crystal & symmetry & system & method & remark & result & experimental value \\
\hline
SbBTe & R$\bar{3}$m & - & HISS & - & mean density of states in a window of roughly ±0.2 eV centred on E$_{F}$ 0.315 states/eV per atom & - \\
InMg$_{2}$Sc$_{3}$ & P$\bar{3}$m1 & - & r2SCAN meta-GGA & - & V$_{zz}$ at the Mg nucleus 0.08 ×10²¹ V/m²; asymmetry parameter of the electric field gradient at Mg 0.51; magnitude of the Mg quadrupole coupling constant 0.401 MHz; highest-frequency Mg NQR line 0.115 MHz; V$_{zz}$ at the In nucleus -0.55 ×10²¹ V/m²; asymmetry parameter of the electric field gradient at In 0.08 & - \\
CmHP$_{4}$O$_{12}$ & P$\bar{1}$ & - & r2SCAN meta-GGA & - & P 3p orbital occupancy per atom 1.1; occupied P 3p band center relative to the valence band maximum -6.39 eV; O 2p orbital occupancy per atom 4.9; occupied O 2p band center relative to the valence band maximum -3.65 eV & - \\
ScCu$_{2}$LaO$_{2}$Se$_{2}$ & P4mm & - & r2SCAN meta-GGA & - & ⟨q$_{Bader}$⟩(La) 1.99 e; ⟨q$_{Bader}$⟩(Cu) 0.35 e; ⟨q$_{Bader}$⟩(Sc) 2.05 e; ⟨q$_{Bader}$⟩(O) -1.35 e; ⟨q$_{Bader}$⟩(Se) -1.03 e & - \\
orthorhombic ZnSiN$_{2}$ & Pna2$_{1}$ & - & r2SCAN meta-GGA & - & V$_{zz}$ at the Zn nucleus 1.77 ×10²¹ V/m²; asymmetry parameter of the electric field gradient at Zn 0.85; magnitude of the Zn quadrupole coupling constant 5.21 MHz; highest-frequency Zn NQR line 1.41 MHz; V$_{zz}$ at the Si nucleus 0.51 ×10²¹ V/m²; asymmetry parameter of the electric field gradient at Si 0.67 & - \\
BaSe$_{2}$S & P$\bar{4}$2$_{1}$m & - & HISS & - & lowest ω$_{opt}$(Γ) (< 0 if imaginary) 63.99 cm-1 & - \\
chalcopyrite GaAgSe$_{2}$ & - & - & r2SCAN+rVV10 & - & constant-volume specific heat (Cv, 298 K) 0.283 J g⁻¹ K⁻¹ & - \\
MgVPd14 & P4/mmm & - & r2SCAN meta-GGA & - & atomic volume 14.8 Å3/atom & - \\
Ti2AgZn & P4mm & - & r2SCAN meta-GGA & - & ε$_{2}$ at 3 eV excluding the intraband (Drude) term 11; ε$_{2}$ at 5 eV excluding the intraband (Drude) term 6.9 & - \\
TiNaCsO$_{3}$ & Cmcm & $\mathrm{Ba_{Cs}}$ defect & r2SCAN with HSE06 band edges & further charges may be stable & zero-phonon line (ZPL) for hole capture at q = 0 4.17 eV; relaxation energy for hole capture in charge state 0 0.95 eV; mean energy of the phonons coupled to hole capture by a centre of charge 0 71 meV; lower-bound Huang-Rhys factor for capture of a hole by the defect with charge 0 13.3; classical barrier for nonradiative hole capture in charge state 0 2.74 eV; E$_{em}$ (radiative h⁺ capture, initial charge 0) 3.22 eV & - \\
NpFr$_{2}$O$_{4}$ & I4/mmm & - & r2SCAN+U & - & magnitude of the spin contribution to the neptunium magnetic moment in the presence of SOC 0.90 Bohr magnetons & - \\
La2Pt4Ga3Sn & P-4m2 & - & r2SCAN meta-GGA & - & Ga 4s orbital occupancy per atom 1.2; centroid of the occupied Ga 4s PDOS (E$_{F}$ = 0) -6.82 eV; Ga 4p orbital occupancy per atom 2.1; centroid of the occupied Ga 4p PDOS (E$_{F}$ = 0) -3.29 eV; Sn 5s orbital occupancy per atom 1.3; centroid of the occupied Sn 5s PDOS (E$_{F}$ = 0) -7.96 eV & - \\
RuO$_{2}$ in contact with AlGaSb$_{2}$ (001) & - & - & r2SCAN meta-GGA & - & interface energy E$_{int}$ -5.81 J m⁻² & - \\
Al$_{11}$O$_{15}$N & P1 & $\mathrm{O_{i}}$ defect & r2SCAN with HSE06 band edges & - & (-/2-) defect level above the top of the valence band 4.14 eV; (-/2-) defect level below the bottom of the conduction band 1.81 eV & - \\
Mo$_{3}$Sb$_{7}$ & Im$\bar{3}$m & - & r2SCAN+rVV10 & - & longitudinal sound speed c$_{l}$ 4.80 km s⁻¹; shear sound velocity 2.59 km s⁻¹; Debye characteristic temperature 307 K & Debye temperature = 283 K (polycrystal, calorimetric, relaxation calorimetry) \\
Al$_{2}$Pt$_{2}$Mg & Pmmn & - & r2SCAN meta-GGA & - & ρ × λ (worst axis) 15.5 ×10⁻¹⁶ Ω m² & - \\
B$_{6}$P$_{3}$BiSb$_{2}$ & P3m1 & - & LAK & - & atomic volume 15.7 Å3/atom & - \\
amorphous (HfO$_{2}$)$_{0.75}$(Sc$_{2}$O$_{3}$)$_{0.087}$(TiO$_{2}$)$_{0.163}$ & - & - & r2SCAN with HSE06's shift & a learned potential made the glass & calculated Tauc-plot optical bandgap 4.44 eV; n at 633 nm 2.122 & - \\
ThCrS$_{3}$ & Pnma & at 300 K & r2SCAN meta-GGA & - & κ$_{L}$ 1.6 W/(m K); phonon thermal conductivity of the isotopically pure crystal 1.6 W/(m K); lattice thermal conductivity κ$_{L}$ for 100 nm grains 1.2 W/(m K); lattice thermal diffusivity α$_{L}$ 0.85 mm²/s; isochoric volumetric heat capacity 1.83 MJ/(m³ K); heat-capacity-weighted mean anharmonic linewidth relative to frequency (%) 3.3 & - \\
Au$_{3}$Pd$_{2}$Np & Imm2 & - & r2SCAN meta-GGA & - & magnitude of the spin contribution to the neptunium magnetic moment in the presence of SOC 3.61 Bohr magnetons & - \\
ScIn4Cl7 & C2/m & - & r2SCAN+rVV10 & - & V$_{zz}$ at the Sc nucleus 3.27 ×10²¹ V/m²; asymmetry parameter of the electric field gradient at Sc 0.42; magnitude of the Sc quadrupole coupling constant 17.4 MHz; highest-frequency Sc NQR line 3.66 MHz & - \\
InBN$_{2}$ & P$\bar{4}$m2 & +0.75% biaxial strain in the (110) plane & PET-MAD-S 1.6 (machine-learned potential) & - & atomic volume 10.0 Å3/atom & - \\
RhMgLaSi$_{2}$ & I$\bar{4}$m2 & - & r2SCAN meta-GGA & metallic, and in good metals electrons carry most of the heat & carrier thermal conductivity at 300 K according to the Wiedemann–Franz law 29 W/(m K); ratio of bulk modulus to shear modulus 1.73; longitudinal wave speed c$_{L}$ 5.82 km s⁻¹; transverse wave speed c$_{T}$ 3.32 km s⁻¹; average sound velocity 3.69 km s⁻¹; Debye characteristic temperature 413 K; amorphous limit of the lattice thermal conductivity 0.98 W/(m K) & - \\
MnFe$_{2}$Sb$_{2}$P$_{6}$O$_{24}$ & R$\bar{3}$ & - & r2SCAN+U shifted to the HSE06 gap & - & threshold energy for direct absorption of 1 per micrometer 4.05 eV; calculated absorption onset energy minus bandgap 0.07 eV; threshold energy for direct absorption of 10 per micrometer 4.46 eV; linear absorption coefficient (direct transitions, 589 nm) 0.00 per μm; photovoltaic efficiency limit of a 0.5 μm film from direct optical transitions 0.0 % & - \\
FeKO$_{2}$ & Pna2$_{1}$ & - & derived from displacements and Berry phases for the dielectric response (r2SCAN+U) & - & mean infrared-active phonon frequency 184 cm-1 & - \\
Pb$_{4}$GeSi$_{7}$ & P3m1 & - & LAK & - & calculated band gap 0.00 eV & - \\
FeCu$_{2}$Br$_{4}$ & I$\bar{4}$2m & - & HSE06 hybrid DFT & - & largest absolute integrated magnetization in any Fe atomic sphere 3.52 Bohr magnetons & - \\
La$_{2}$AsO$_{2}$ & I4/mmm & - & r2SCAN meta-GGA & - & CIE 1976 lightness 38; CIE 1976 a* coordinate 11; colour coordinate b* -14; C* value in CIELAB color space 18 & - \\
Ba(IO3)2·H2O & C2/c & - & r2SCAN meta-GGA & - & atomic volume 15.0 Å3/atom & volume = 14.91 Å³/atom (diffraction) \\
La$_{4}$GeSi & C2/c & - & r2SCAN meta-GGA & - & E_above_hull 75 meV atom⁻¹; cohesion energy 4.66 eV atom⁻¹; ρ$_{calc}$ 6.01 g/cc & - \\
Cu$_{4}$Ba$_{3}$Si$_{4}$ & C2/m & - & r2SCAN meta-GGA & - & C$_{46}$ -2.5 GPa & - \\
AlN & - & B migration by the interstitial mechanism, wurtzite, charge -1, unpaired electrons: 2 & CCSD(T) embedded in RPA+ & If the spin changes on the way, to 0 unpaired electrons, the barrier in r2SCAN could be as low as 0.70 eV; In HSE06 the form with 0 unpaired electrons is 0.08 eV lower, and its own barrier is 0.64 eV; The program warned of lost_moment; this method missed its lab check & (0 0 1) in-plane migration barrier 1.96 eV & - \\